Q: What does r2SCAN meta-GGA give for La3Sn4 (Cmcm)?
A: The cell volume per atom is 31.3 Å^3/atom.

Task: estimate the r2SCAN+rVV10 result for orthorhombic GeIr₂O₇ (Pnna, #52).
Answer: cell volume per atom 10.1 Å^3/atom

Task: estimate the r2SCAN meta-GGA result for orthorhombic Y₃AlSi₂ (Pnma, #62).
Answer: cell volume per atom 23.1 Å^3/atom

Task: estimate the r2SCAN meta-GGA result for cubic Co₂₅Ni₄ (I-43m, #217).
Answer: cell volume per atom 10.8 Å^3/atom

Q: What does TM give for hexagonal AuZn₅ (P-62m, #189) (under an applied pressure of 2.5 GPa)?
A: The cell volume per atom is 13.8 Å^3/atom.

Q: What does r2SCAN+rVV10 give for orthorhombic Cs₂MgTe₂ (Ibam, #72)?
A: The cell volume per atom is 44.2 Å^3/atom.

Task: estimate the r2SCAN meta-GGA result for SiN2 (Pa-3) (+0.5% uniaxial strain along [110]).
Answer: cell volume per atom 7.3 Å^3/atom

Task: estimate the optB88-vdW result for orthorhombic YGaAl₂N₄ (Pmm2, #25).
Answer: cell volume per atom 12.7 Å^3/atom

Q: What does r2SCAN meta-GGA give for monoclinic Sr₂ZnSn₂ (C2/m, #12)?
A: The cell volume per atom is 29.7 Å^3/atom.

Q: What does HSE06 hybrid DFT give for tetragonal Eu₂Au₄AgSn₃ (P-4m2, #115)?
A: The cell volume per atom is 24.5 Å^3/atom.

Q: What does MS-PBEl give for tetragonal HfMoCu (P4/nmm, #129)?
A: The cell volume per atom is 16.0 Å^3/atom.

Q: What does r2SCAN meta-GGA give for monoclinic Ba₃Au₃Ga (C2/m, #12)?
A: The cell volume per atom is 31.4 Å^3/atom.

Q: What does DFT (PBEsol) give for PbSn2S3 (Immm)?
A: The cell volume per atom is 24.3 Å^3/atom.

Q: What does r2SCAN+rVV10 give for monoclinic TiSiTe₆ (C2/m, #12)?
A: The cell volume per atom is 29.3 Å^3/atom.

In experiments on EuAgSeF (P4/nmm), the volume is 19.89 Å³/atom (293 K, diffraction).
Task: estimate the SevenNet-0 (machine-learned potential) result for tetragonal EuAgSeF (P4/nmm, #129).
Answer: cell volume per atom 20.2 Å^3/atom

Experimentally, PrLuSe3 (Cmcm) has a volume of 25.67 Å³/atom (193 K, diffraction).
Task: estimate the AM05 result for orthorhombic PrLuSe₃ (Cmcm, #63).
Answer: cell volume per atom 25.6 Å^3/atom

Q: What does r2SCAN+U give for glaserite-type Na₃Fe(PO₄)₂?
A: The cell volume per atom is 11.3 Å^3/atom.

Q: What does r2SCAN meta-GGA give for MgSnTaS6 (P312)?
A: The cell volume per atom is 22.1 Å^3/atom.

Task: estimate the r2SCAN+U result for NiSiF6 (R-3).
Answer: cell volume per atom 10.8 Å^3/atom

Q: What does DFT (PBEsol) give for orthorhombic Ag₂Ge₄O₉ (Pca2₁, #29)?
A: The cell volume per atom is 12.2 Å^3/atom.

Measurements on ZnSnAs2 (I-42d) find a volume of 25.04 Å³/atom (diffraction).
Task: estimate the DFT-LDA result for chalcopyrite ZnSnAs₂.
Answer: cell volume per atom 24.3 Å^3/atom

In experiments on Nd2SnS5 (Pbam), the volume is 21.40 Å³/atom (293 K, diffraction).
Q: What does r2SCAN meta-GGA give for Nd2SnS5 (Pbam)?
A: The cell volume per atom is 22.1 Å^3/atom.

Q: What does r2SCAN meta-GGA give for SrLa2Pt (R-3m)?
A: The cell volume per atom is 41.0 Å^3/atom.

Task: estimate the HSE06 hybrid DFT result for rhombohedral Ru₂CoAl₄ (R-3m, #166) (under uniaxial strain of -2% in the [11-20] direction).
Answer: cell volume per atom 13.9 Å^3/atom

In the lab, NbO(PO4) (Pnma) shows a volume of 14.25 Å³/atom (diffraction).
Q: What does r2SCAN meta-GGA give for orthorhombic NbO(PO₄) (Pnma, #62)?
A: The cell volume per atom is 13.1 Å^3/atom.

Q: What does DFT (PBEsol) give for orthorhombic Cd₃SnS₂Se₂ (Pmm2, #25)?
A: The cell volume per atom is 21.8 Å^3/atom.

Task: estimate the r2SCAN meta-GGA result for CaYAg4 (Cmmm).
Answer: cell volume per atom 21.4 Å^3/atom

Task: estimate the rVV10 result for In2ZrN2 (R-3m).
Answer: cell volume per atom 18.3 Å^3/atom

Measurements on GaN (P63mc) find a volume of 11.52 Å³/atom (diffraction).
Task: estimate the PET-OMAD-S (machine-learned potential) result for orthorhombic GaN (Cmc2₁, #36).
Answer: cell volume per atom 11.4 Å^3/atom

Q: What does r2SCAN meta-GGA give for La3RuPd2 (Cmmm)?
A: The cell volume per atom is 23.9 Å^3/atom.

Task: estimate the r2SCAN meta-GGA result for hexagonal CoCu₇ (P-6m2, #187).
Answer: cell volume per atom 11.5 Å^3/atom

Q: What does r2SCAN meta-GGA give for hexagonal TbCuPb (P6₃mc, #186)?
A: The cell volume per atom is 22.4 Å^3/atom.